Computed values

Mg2SiSe6S, sheet, -0.75% biaxial strain in its plane
functional: HSE06
remark: doubtful: the cells may differ in a second way, such as a distortion that only some of them made, so their differences needn't come from the stated change
electron affinity χ: 4.72 eV

Bi₂Sb₂SeSTe₄, freestanding sheet
functional: HSE06
electron affinity χ: 4.37 eV

GaIn₅N₆(101̄0) (P31m), 10.4 Å film
functional: r2SCAN+D3(BJ)
surface electron affinity χ: 4.71 eV

In3PAsSb (Imm2), (010) surface, 4.4 Å film
functional: PBE
surface electron affinity χ: 3.82 eV

AlGaNP(112̄0) (R3m), 3.5 Å film
functional: PBE+D4
surface electron affinity χ: 4.13 eV

AlGa₂Sb₃(100) (Imm2), 8.8 Å film
functional: HSE06@PBE
surface electron affinity χ: 3.68 eV

double perovskite strontium magnesium tungstate(100) (I4/m), 8.3 Å film
functional: LDA
surface electron affinity χ: 3.60 eV

ordered In₀.₅Ga₀.₅Te, freestanding sheet
functional: PBEsol+D3(BJ)
remark: doubtful
electron affinity χ: 3.74 eV

alpha-gallium nitride(101̄0), 11.2 Å film
functional: PBE+D3(BJ)
surface electron affinity χ: 4.22 eV
experiment: surface electron affinity 4.06 eV ((10-10) face, scanning tunnelling spectroscopy in vacuum)

Mg2CaCl6 (C2/m), sheet, 2 layers
functional: r2SCAN+D3(BJ)
surface electron affinity χ: 2.44 eV

corundum-type gallium oxide(0001), 4.5 Å film
functional: rSCAN
surface electron affinity χ: 3.78 eV
experiment: Ga2O3 (C2/m): surface electron affinity 4 eV

Si₃H, freestanding sheet
functional: rev-vdW-DF2
electron affinity χ: 3.93 eV

rock-salt lead selenide(001) (Fm3̄m), 9.3 Å film
functional: revPBE
surface electron affinity χ: 3.49 eV
experiment: PbSe (Fm-3m): surface electron affinity 4.2 eV

GaSe, sheet, two layers, turned 180°, Se over Ga
functional: PBE+D3(BJ)
electron affinity χ: 3.97 eV

InGaPAs (R3m), (11-20) surface, 8.1 Å film
functional: HSE06
surface electron affinity χ: 3.64 eV

CdS (P63/mmc), (11-20) surface, 11.5 Å film
functional: PBEsol
surface electron affinity χ: 5.03 eV
experiment: CdS (P63mc): surface electron affinity 4.5 eV (n-type)